DFT results

Crystal, Symmetry, System, Method, Remark, Result, measured
hexagonal WSi₂, "P6₂22, No. 180", "lanthanum dopant on a tungsten site, site fraction 1/9", r²SCAN, -, energy of substitution 4.32 eV, -
bixbyite In₂O₃, -, bromine in an interstitial position, "r2SCAN, against HSE06's band edges", -, defect donor level below the conduction band edge 0.44 eV; acceptor level above the VBM 2.16 eV; distance of the deepest charge transition level from the closer band edge 1.10 eV, -
CrTi2V3(PO4)6, P1, -, r2SCAN+U, -, N_v at room temperature 1e+21 cm^-3; separation of the two highest valence bands in the VBM spin channel 0.07 eV; energy offset to the valence-band maximum of the other spin channel 0.06 eV, -
monoclinic Y₂O₃, -, "sulfur dopant on an oxygen site, Wyck. 2a, frac. coords. 0 0 0", r2SCAN with HSE06 band edges, further charges may be stable, zero-phonon line (ZPL) for electron capture at q = +1 4.73 eV; reorganization energy for electron capture by the q = +1 defect 0.58 eV; average phonon energy for electron capture in charge state +1 49 meV; lower bound on the electron–phonon coupling strength (Huang–Rhys S) for electron capture at defect charge +1 11.8; PL peak position for radiative electron capture by the +1 charge state 4.15 eV, -
(0 1 0)-oriented PbSn₂Te₃ surface, "Immm, No. 71", 6.3 Å thick layer, HISS+SOC, -, calculated bandgap 0.81 eV, -
Zr₄Ga₃Ge, "Pmm2, No. 25", -, r²SCAN, -, occupation n_4d per Zr atom 3.0; centre of gravity of the occupied Zr 4d states with respect to the Fermi energy -1.68 eV; occupation n_4s per Ga atom 1.1; centre of gravity of the occupied Ga 4s states with respect to the Fermi energy -6.61 eV; occupation n_4p per Ga atom 2.4; centre of gravity of the occupied Ga 4p states with respect to the Fermi energy -2.47 eV, -
Cu3Zn4Al, C2/m, -, r²SCAN, -, aluminum electric field gradient (V_zz) 0.32 ×10²¹ V/m²; asymmetry parameter of the electric field gradient at Al 0.21; magnitude of the Al quadrupole coupling constant 1.15 MHz; highest NQR transition frequency for Al 0.341 MHz, -
C₁₆H₁₆CuN₂O₁₀, "P1̄, No. 2", -, r2SCAN+rVV10, -, average Bader charge of N 0.30 e; average Bader charge of H 0.15 e; average Bader charge of Cu 1.30 e; average Bader charge of C 0.31 e; average Bader charge of O -0.92 e, -
kesterite-type Cu₂ZnSnSe₄, -, -, r²SCAN, without LO-TO splitting, top zone-centre optical mode 225 1/cm, "highest zone-centre phonon 236 cm⁻¹ (powder, Raman)"
WTe₂, "C2/m, No. 12", -, r2SCAN+rVV10, -, calculated energy gap including spin-orbit interaction 0.00 eV, "WTe2 (1T'): band gap 0.06 eV (monolayer, film, epitaxial, approximate, spin-orbit gap, STS and ARPES)"
Ba₅Pt₂O₉, "P321, No. 150", -, r²SCAN, -, formation energy per atom -2.18 eV/atom, -
LiMoO₂, "C2/m, No. 12", -, r2SCAN+U, -, single-crystal elastic constant C44 44.2 GPa; single-crystal elastic constant C55 41.9 GPa; single-crystal elastic constant C66 45.8 GPa; single-crystal elastic constant C15 30.9 GPa; single-crystal elastic constant C25 -10.5 GPa; single-crystal elastic constant C35 8.9 GPa, -
Ga₂SiTe, "I4̄2d, No. 122", -, r2SCAN+rVV10 and r2SCAN, -, Fröhlich polaron coupling constant for holes 0.168; binding energy E_pol of a hole polaron 4.1 meV; hole-polaron mass m_pol 0.27 mₑ; effective LO phonon energy ħω_LO 24 meV, -
Y₃O₄I, "P4/mmm, No. 123", -, HSE06, -, m_e* 0.80 mₑ, -
Zn₃Mn₉O₁₆, "P4̄m2, No. 115", at 600 kelvin, r2SCAN+U, -, median phonon mean free path for heat conduction 42 nm; median group speed of heat-conducting phonon modes 3.3 km s⁻¹; median relaxation time of heat-carrying phonons 9.4 ps, -
F-43m ZnS(110) on C2/c Nb2O5(100), -, -, r2SCAN+rVV10, -, interface separation energy 0.45 J m-2; closest atomic contact across the interface 1.99 angstrom; interfacial dipole energy 0.21 eV, -
ScInS₂, "P6₃/mmc, No. 194", -, HSE06, -, calculated bandgap 0.92 eV, -
S, "Cc, No. 9", -, r2SCAN+rVV10, -, V/N 29.9 Å³ per atom, S (Fddd): volume 25.78 Å³/atom (diffraction)
BiTaO4, Pnna, -, r²SCAN, -, highest polar LO phonon frequency 766 1/cm, -
MgCd2Zn2Se5, Imm2, -, DD-RSH-CAM, -, calculated bandgap 2.59 eV, -
LuFe₄B, "P6/mmm, No. 191", -, r2SCAN + SOC, -, MCA constant -1.30 MJ/m³; E_MCA -0.15 meV per magnetic atom; μ₀M_spin 1.28 T, "magnetic anisotropy constant 0.56 MJ/m³, saturation moment per atom 0.87 μB (CeCo4B type, 4.2 K)"
AgGaO(SO₄), "C2/c, No. 15", -, r²SCAN, -, K_0 94 GPa, -
Y₆MoO₁₂, "R3̄, No. 148", "O 1s core-level photoemission, reference: IrO2, in space group 136", r²SCAN, -, binding energy relative to the valence band maximum 527.61 eV; core-level ΔE_b -2.39 eV; core-level binding energy shift due to initial-state effects -3.81 eV; final-state contribution to the core-level shift 1.42 eV, -
In₅Cl₄F₃, "C2/m, No. 12", -, r2SCAN+rVV10, -, formation energy per atom -1.57 eV/atom, -
Cd4TeSeS2, I-42m, -, r2SCAN+rVV10, -, max. phonon frequency 282 1/cm; highest zone-centre LO frequency 278 1/cm; centroid of the phonon DOS 142 1/cm; Debye temperature θ_D from the average phonon frequency 272 K; largest phonon DOS gap 43 1/cm; zero-point energy 26.3 meV atom⁻¹, -
AgSi₂As₃, "Imm2, No. 44", -, r²SCAN, -, V/N 22.2 Å³ per atom, -
Ca₂GeS₄, "Pnma, No. 62", -, r2SCAN+rVV10, -, specific heat capacity at constant volume c_V (T = 298 K) 0.559 J/(g K), -
Nb₂MoGa₂, "P4/mbm, No. 127", -, r²SCAN, -, average interband contribution to Im(ε) in the 800–2500 nm range 44, -
K2Ag2SeTe, P-6m2, -, GGA-PBEsol, -, lowest ω_opt(Γ) (< 0 if imaginary) 39.35 1/cm, -
Rb₂TeO₂F₄, "I4/m, No. 87", "neutral rubidium vacancy, 36-atom cell, μ_i = μ_i(pure element)", r²SCAN, -, E_form 6.18 eV, -
BaZn₃In₂O₇, "P6₃mc, No. 186", -, r²SCAN, -, calculated bandgap 1.55 eV, -
LaNiPtGa₂, "P4/nmm, No. 129", -, r²SCAN, -, interband contribution to ε_2 at 0.5 eV 90; interband contribution to ε_2 at 0.75 eV 68; interband contribution to ε_2 at 1 eV 37; interband contribution to ε_2 at 1.25 eV 27; interband contribution to ε_2 at 1.5 eV 19; interband contribution to ε_2 at 2 eV 17, -